tetragonal Pt₄Zn₃Al (I4/mmm, #139) by PET-MAD, harmonic, on a structure that the potential relaxed and DFT didn't => upper-to-lower edge frequency ratio of the lowest phonon band gap (machine-learning potential, 1 if no gap) 1.15, vibrational zero-point energy calculated with a machine learning force field 27.2 meV/atom, MLIP vibrational entropy S_vib at 298 K 298.4 J/(mol K)
wurtzite zinc(II) selenide (ZnSe) (P6₃mc, #186) by PET-OMAD-S (machine-learned potential) => entropy at 298.15 K 72.80 J/(mol K) [experimental value: ZnSe (α, F-43m): standard entropy 68.1 J/(mol K) (298.15 K, Knudsen effusion)]
orthorhombic ScPtGa (Pnma, #62) by PET-MAD, by thermodynamic integration => melting point predicted by a universal machine-learning interatomic potential 1640 K, latent heat of fusion (universal MLIP) 78.0 kJ/mol, volume change on melting (universal potential) 6.6 %
AlB2-type TaB2 (P6/mmm) by PET-OMAD-S (machine-learned potential) => average linear CTE at 300 K 8.118 ppm/°C, Grüneisen constant γ at 300 K 2.111, C_p(300 K) 51.03 J/(mol K), entropy at 298.15 K 48.75 J/(mol K) [experimental value: linear thermal expansion coefficient 8.2 10⁻⁶/K (300 to 1300 K), heat capacity 48.12 J/(mol K) (298.15 K), standard entropy 44.4 J/(mol K) (298 K)]
gamma''-NbNi3 (I4/mmm) by PET-OMAD-S (machine-learned potential) => lowest zone-center optical phonon frequency (negative if imaginary) 182.2 cm⁻¹, average linear CTE at 300 K 10.67 ppm/°C, in-plane (⊥ c) coefficient of linear thermal expansion at 300 K 6.584 ppm/°C, linear thermal expansion coefficient parallel to the c axis at 300 K 18.85 ppm/°C, Grüneisen constant γ at 300 K 2.095, C_p(300 K) 94.56 J/(mol K)
cubic LiPdIn₂ (Fm3̄m, #225) by PBEsol => lowest zone-center optical phonon frequency (negative if imaginary) 124.1 cm⁻¹, average linear CTE at 300 K 19.38 ppm/°C, Grüneisen constant γ at 300 K 2.123, C_p(300 K) 97.84 J/(mol K), entropy at 298.15 K 151.12 J/(mol K)
scheelite-type potassium tetraoxotechnetate(VII) (KTcO4) by PBEsol => lowest zone-center optical phonon frequency (negative if imaginary) 63.68 cm⁻¹, average linear CTE at 300 K 42.66 ppm/°C, Grüneisen constant γ at 300 K 1.512, C_p(300 K) 121.86 J/(mol K), entropy at 298.15 K 162.24 J/(mol K) [experimental value: heat capacity 123.3 J/(mol K) (298 K), standard entropy 164.8 J/(mol K) (298.15 K, low-temperature calorimetry)]
face-centered cubic platinum (Pt) by PBEsol => average linear CTE at 300 K 8.242 ppm/°C, Grüneisen constant γ at 300 K 2.567, C_p(300 K) 25.78 J/(mol K), entropy at 298.15 K 40.66 J/(mol K) [experimental value: linear thermal expansion coefficient 8.9 10⁻⁶/K (99.9% pure), Grüneisen parameter 2.54 (fcc), heat capacity 25.4 J/(mol K) (300 K), standard entropy 41.8 J/(mol K) (fcc, 298 K)]
rutile germanium oxide (GeO2) by PET-OMAD-S (machine-learned potential) => lowest zone-center optical phonon frequency (negative if imaginary) 123.0 cm⁻¹, average linear CTE at 300 K 5.364 ppm/°C, in-plane (⊥ c) coefficient of linear thermal expansion at 300 K 6.915 ppm/°C, linear thermal expansion coefficient parallel to the c axis at 300 K 2.263 ppm/°C, Grüneisen constant γ at 300 K 1.161, C_p(300 K) 52.50 J/(mol K) [experimental value: linear thermal expansion coefficient 4.51 10⁻⁶/K (tetragonal, 300 K, directional average), linear thermal expansion coefficient 7.01 10⁻⁶/K (tetragonal, in the basal plane, 300 K), linear thermal expansion coefficient 1.7 10⁻⁶/K (rutile, along c, 298 K), Grüneisen parameter 1.166 (rutile, 293 K, thermal, from Hill average bulk modulus, ultrasonic pulse), heat capacity 50.166 J/(mol K) (crII, 298.15 K)]
Ga2Se3 (R-3c) by PBEsol => lowest zone-center optical phonon frequency (negative if imaginary) 52.94 cm⁻¹, average linear CTE at 300 K 13.30 ppm/°C, Grüneisen constant γ at 300 K 1.568, C_p(300 K) 122.00 J/(mol K), entropy at 298.15 K 190.30 J/(mol K) [experimental value: Ga2Se3 (monoclinic, Cc): linear thermal expansion coefficient 8.9 10⁻⁶/K; Ga2Se3 (α, F-43m): heat capacity 116.3 J/(mol K) (298 K), standard entropy 180 J/(mol K) (298 K)]
L12 ScPt3 (Pm-3m) by PBEsol => lowest zone-center optical phonon frequency (negative if imaginary) 125.9 cm⁻¹, average linear CTE at 300 K 8.706 ppm/°C, Grüneisen constant γ at 300 K 2.300, C_p(300 K) 98.32 J/(mol K), entropy at 298.15 K 142.16 J/(mol K)
fcc Ir (Fm-3m) by PET-OMAD-S (machine-learned potential) => average linear CTE at 300 K 6.945 ppm/°C, Grüneisen constant γ at 300 K 2.843, C_p(300 K) 24.31 J/(mol K), entropy at 298.15 K 34.24 J/(mol K) [experimental value: linear thermal expansion coefficient 6.8 10⁻⁶/K (293 K), Grüneisen parameter 2.39, heat capacity 25 J/(mol K) (fcc), standard entropy 35.48 J/(mol K) (fcc, 298.15 K)]
orthorhombic magnesium selenide (MgSe) (Cmc2₁, #36) by PBEsol => average linear CTE at 300 K 3.784 ppm/°C, Grüneisen constant γ at 300 K 0.373, C_p(300 K) 46.06 J/(mol K), entropy at 298.15 K 66.94 J/(mol K) [experimental value: MgSe (phase not stated): standard entropy 62.8 J/(mol K) (298 K); MgSe (rock salt, Fm-3m): heat capacity 47.98 J/(mol K) (298 K)]
CaBe2Ge2-type YIr₂Si₂ by r2SCAN with the coupling to phonons => linear specific heat coefficient at the r2SCAN level 7.72 mJ/(mol K²) [experimental value: Sommerfeld coefficient 8 mJ/(mol K²) (from the heat capacity, on a polycrystal)]
trigonal KRhTe₂ (P3̄m1, #164), element: Te by a learned potential, harmonic, on a structure that the potential relaxed and DFT didn't => upper-to-lower edge frequency ratio of the lowest phonon band gap (machine-learning potential, 1 if no gap) 1.09, vibrational zero-point energy calculated with a machine learning force field 25.2 meV/atom, MLIP vibrational entropy S_vib at 298 K 152.4 J/(mol K), average vibrational frequency of Te from a machine-learning potential 122 cm⁻¹, 1D u_rms (Te, 298 K, ML potential) 0.089 Å
PrRuGe (P4/nmm) by PBEsol, harmonic => vibrational entropy at 298 K (PBEsol) 108.6 J/(mol K), lowest cell-doubling zone-boundary phonon frequency from PBEsol (imaginary frequencies given as negative) 31 cm⁻¹, highest Γ-point phonon frequency without LO-TO splitting (PBEsol) 257 cm⁻¹, PBEsol mean phonon frequency ⟨ω⟩ 150 cm⁻¹, E_ZPE from PBEsol phonons 28.0 meV/atom, ω_upper/ω_lower for the first phonon band gap (PBEsol, 1 if none) 1.08
rhombohedral La₆Al₂As₇ (R3̄, #148) by PET-OMat, quasi-harmonic to first order, at constant pressure (on a structure that the potential relaxed and DFT didn't) => molar heat capacity C_p at 300 K using a machine-learning force field 364 J/(mol K)
rock-salt zirconium mononitride (ZrN) (Fm3̄m, #225), at p = 10 GPa by PET-OMAD-S (machine-learned potential) => average linear CTE at 300 K 5.020 ppm/°C, Grüneisen constant γ at 300 K 1.522, C_p(300 K) 38.50 J/(mol K), entropy at 298.15 K 36.24 J/(mol K) [experimental value: ZrN (B1, Fm-3m) at ambient pressure: heat capacity 40.4 J/(mol K) (298 K); ZrN (Fm-3m) at ambient pressure: linear thermal expansion coefficient 7.24 10⁻⁶/K (293 to 1373 K, porosity 4.4%), standard entropy 9.29 cal/(mol K) (S(298.15 K) - S(0 K))]
V7O15 (P1) by a learned potential, harmonic, on a structure that the potential relaxed and DFT didn't => upper-to-lower edge frequency ratio of the lowest phonon band gap (machine-learning potential, 1 if no gap) 1.08, vibrational zero-point energy calculated with a machine learning force field 75.8 meV/atom, MLIP vibrational entropy S_vib at 298 K 407 J/(mol K)
cubic dipotassium telluride (K2Te) (Fm3̄m, #225) by PBEsol => lowest zone-center optical phonon frequency (negative if imaginary) 105.0 cm⁻¹, average linear CTE at 300 K 27.67 ppm/°C, Grüneisen constant γ at 300 K 1.292, C_p(300 K) 75.96 J/(mol K), entropy at 298.15 K 144.60 J/(mol K)
stishovite (silicon dioxide) (SiO2) by PET-OMAD-S (machine-learned potential) => lowest zone-center optical phonon frequency (negative if imaginary) 189.9 cm⁻¹, average linear CTE at 300 K 4.450 ppm/°C, in-plane (⊥ c) coefficient of linear thermal expansion at 300 K 6.115 ppm/°C, linear thermal expansion coefficient parallel to the c axis at 300 K 1.118 ppm/°C, Grüneisen constant γ at 300 K 1.226, C_p(300 K) 42.84 J/(mol K) [experimental value: linear thermal expansion coefficient 8 10⁻⁶/K (stishovite, along a, 291 to 773 K), linear thermal expansion coefficient 4.1 10⁻⁶/K (stishovite, along c, 298 to 673 K), Grüneisen parameter 1.68 (polycrystal, 298 K, thermal Gruneisen parameter from measured heat capacity), heat capacity 42.99 J/(mol K) (stishovite, 298 K)]
cubic ordered Hf₀.₂₅Ti₀.₇₅C (Pm3̄m, #221) by PET-OMAD-S (machine-learned potential) => average linear CTE at 300 K 7.021 ppm/°C, Grüneisen constant γ at 300 K 1.621, C_p(300 K) 36.78 J/(mol K), entropy at 298.15 K 30.88 J/(mol K)
trigonal Cs₃BrCl₂ (P3̄m1, #164) by PBEsol => average linear CTE at 300 K 51.00 ppm/°C, Grüneisen constant γ at 300 K 2.311, C_p(300 K) 163.62 J/(mol K), entropy at 298.15 K 320.10 J/(mol K)
Sr4H4BrCl3 (I4mm) by PET-OMAD-S (machine-learned potential) => average linear CTE at 300 K 21.79 ppm/°C, Grüneisen constant γ at 300 K 1.651, C_p(300 K) 228.6 J/(mol K), entropy at 298.15 K 325.4 J/(mol K)
rhombohedral Ac₃SbSe₃ (R3c, #161) by PBEsol, harmonic, at constant volume => constant-volume heat capacity at 298 K (PBEsol, harmonic approximation) 170.8 J/(mol K)
orthorhombic NaMgCl₃ (Pnma, #62), element: Na by a learned potential, harmonic, on a structure that the potential relaxed and DFT didn't => upper-to-lower edge frequency ratio of the lowest phonon band gap (machine-learning potential, 1 if no gap) 1, vibrational zero-point energy calculated with a machine learning force field 32.2 meV/atom, MLIP vibrational entropy S_vib at 298 K 164.5 J/(mol K), average vibrational frequency of Na from a machine-learning potential 137 cm⁻¹, 1D u_rms (Na, 298 K, ML potential) 0.166 Å
hexagonal barium cobaltate (BaCoO3) (P6₃/mmc, #194), double counting: following, kelvin: 600 by PBEsol+DMFT at 600 K => magnetic-ion contribution to the states at the poorer edge of the DMFT gap (0 if there is no gap or a wide band sets it) 0.0 %, electronic heat capacity coefficient by DMFT 48.5 mJ/(mol K²)
CaTl3 (Pm-3m) by PET-OMAD-S (machine-learned potential) => lowest zone-center optical phonon frequency (negative if imaginary) 51.98 cm⁻¹, average linear CTE at 300 K 30.28 ppm/°C, Grüneisen constant γ at 300 K 2.226, C_p(300 K) 104.40 J/(mol K), entropy at 298.15 K 218.36 J/(mol K)
zinc-blende gallium(III) phosphide (GaP) (F4̄3m, #216) by PET-OMAD-S (machine-learned potential) => average linear CTE at 300 K 4.748 ppm/°C, Grüneisen constant γ at 300 K 0.618, C_p(300 K) 44.02 J/(mol K), entropy at 298.15 K 54.28 J/(mol K) [experimental value: linear thermal expansion coefficient 4.7 10⁻⁶/K (cubic, single crystal, 300 K), Grüneisen parameter 0.76 (high-temperature value, thermal expansion), heat capacity 43.903 J/(mol K) (zincblende, 300 K), standard entropy 54.89 J/(mol K) (zincblende, 298 K)]
trigonal In₂AlN₃ (P3̄m1, #164) by PBEsol => lowest zone-center optical phonon frequency (negative if imaginary) 113.7 cm⁻¹, average linear CTE at 300 K 10.47 ppm/°C, in-plane (⊥ c) coefficient of linear thermal expansion at 300 K 10.85 ppm/°C, linear thermal expansion coefficient parallel to the c axis at 300 K 9.703 ppm/°C, Grüneisen constant γ at 300 K 2.110, C_p(300 K) 123.06 J/(mol K)
monoclinic Ni₃Si₇P₁₀ (C2, #5) by PBEsol, quasi-harmonic to first order, at constant pressure, with the electrons' part, if any => C_p at 300 K (PBEsol) 412 J/(mol K)
rhombohedral Y₆WO₁₂ (R3̄, #148) by self-consistent phonons (a learned potential corrected by r2SCAN, on DFT's structure as the potential relaxed it when warm) => onset temperature of phonon stability (SCPH, ML potential corrected to r²SCAN) 0.0 K, static ω of the softest cell-doubling phonon (T = 300 K, SCPH, r²SCAN-corrected ML potential) 73 cm⁻¹, static-limit frequency of the softest q = 0 optical phonon at 300 K from SCPH with a machine-learned force field corrected to r²SCAN 113 cm⁻¹, lowest static mode wavenumber in the superlattice at 300 K from SCPH using an r2SCAN-corrected machine-learned force field 66 cm⁻¹, S_vib (300 K, SCPH, r2SCAN-corrected MLIP) 378 J/(mol K), vibrational contribution to the free energy at 300 K by SCPH with an interatomic potential corrected to the r2SCAN level 35.1 meV/atom [experimental value: standard entropy 383 J/(mol K)]